First-principles data

r²SCAN with HSE06 band edges predicts that a vacant Se site (VSe) in Cu2BaSe2 in Pnma (Wyckoff position 4c at (0.34, 0.25, 0.46)) has a ZPL position for electron capture by a center of charge +2 of 0.91 eV, a relaxation energy for electron capture in charge state +2 of 0.31 eV, a ⟨ħω⟩ (e⁻ capture, initial q = +2) of 13 meV, a Huang–Rhys factor (lower bound) for electron capture in the +2 charge state of 23.9, a classical barrier for electron capture by multiphonon emission at a center of charge +2 of 0.28 eV and a photoluminescence peak energy for radiative recombination of a conduction-band electron with the defect in charge state +2 of 0.60 eV.

MACE-MPA-0 (machine-learned potential) predicts that Cu4In3Sn3Sb2 in R3m has an elastic constant C44 of 15.33 GPa, a Voigt-Reuss-Hill Poisson ratio ν_VRH of 0.408, an aggregate compressional wave velocity VP of 3.188 km s⁻¹, a transverse sound velocity vt of the polycrystalline aggregate of 1.255 km s⁻¹ and a ΘD (elastic) of 148.6 K.

r²SCAN+U predicts that RaCaFe4O8 in P-31m has an effective mass of electrons in the (001) plane of 20 m_0 and an effective mass of electrons along the crystallographic c axis of 41 m_0.

r²SCAN+SOC predicts that SmTlSe2 in R-3m has a σa/τ (undoped, 900 K) of 0.0021 ×10¹⁸ per Ω m s and an intrinsic c-axis conductivity normalised by the relaxation time τ at 900 K of 0.0024 ×10¹⁸ per Ω m s.

r²SCAN predicts that Pt3YBa4O12 in C2/m has a stiffness coefficient c44 of 23.0 GPa, a stiffness coefficient c55 of 37.0 GPa, a stiffness coefficient c66 of 45.3 GPa, a stiffness coefficient c15 of 13.6 GPa, a stiffness coefficient c25 of -0.3 GPa and a stiffness coefficient c35 of -0.4 GPa.

GGA-PBEsol gives a neutral W antisite on the Nb site (WNb) (site 2 of 5) in ZnWNb14 in P4/mmm (32-atom simulation cell) an electronic density of states near the Fermi level (within about 0.4 eV) of 1.026 states/eV per atom.

HSE predicts that SbSe in C2/m has a theoretical band-gap energy (incl. SOC) of 0.00 eV.

r²SCAN predicts that Pd6SrAs4 in P-6m2 has a volume-normalized absorption cross section of a small nanosphere in water (400–700 nm) of 22 μm²/μm³ and a volume-normalized absorption cross section of a small nanosphere in water (700–1350 nm) of 6.1 μm²/μm³.

r²SCAN predicts that Cu2MgSrH6 in C2/c has an average Bader charge of Sr of 1.50 e, an average Bader charge of Mg of 1.68 e, an average Bader charge of Cu of 0.21 e and an average Bader charge of H of -0.60 e.

r²SCAN predicts that MnCa3N4 in Pnma has an atomic volume of 13.4 Å3/atom.

r²SCAN gives the (100) AuNi4Hf surface in F-43m (NSP calculation) a surface energy of 2.43 J/m^2.

r²SCAN+rVV10 shifted to the HSE06 gap predicts that C5H12ClN in P21/c has a photon energy hν at the 1 per micron onset of direct absorption of 4.82 eV, a theoretical absorption onset energy minus bandgap of 0.01 eV, a photon energy hν at the 10 per micron onset of direct absorption of 4.86 eV, a direct absorption coefficient at 589 nm of 0.00 per μm and a limiting efficiency of a 0.5-micrometre-thick solar cell based on the direct absorption spectrum of 0.0 %.

HSE gives a F-for-O substitution (FO) in orthorhombic perovskite InBiO3 in Pna21 (position 4a, x/a = 0.17, y/b = 0.16, z/c = 0.23) an E(1+/1-) - E_VBM of 3.26 eV and an E_CBM - E(1+/1-) of 0.91 eV.

GGA-PBEsol gives a Ru-for-Fe substitution (RuFe) (13-fold site) in Al8Fe5 in I-43m (sublattice concentration 1/10) an electronic density of states near the Fermi level (within about 0.4 eV) of 0.547 states/eV per atom, a spin polarization near the Fermi level of -47.86 %, a total magnetization of the cell of 14.18 μB and a largest on-site spin moment of 2.041 μB.

GGA-PBEsol predicts that Sb2O3 in P21/c (remark: doubtful) has an atomic volume of 16.4 Å3/atom. In the lab, Sb2O3 (Fd-3m) shows a volume of 17.10 Å³/atom (diffraction).

r²SCAN+rVV10 predicts that CsAgPu2S4 in Cmcm has a theoretical direct gap Eg^dir of 0.17 eV and a theoretical band-gap energy (incl. SOC) of 0.11 eV.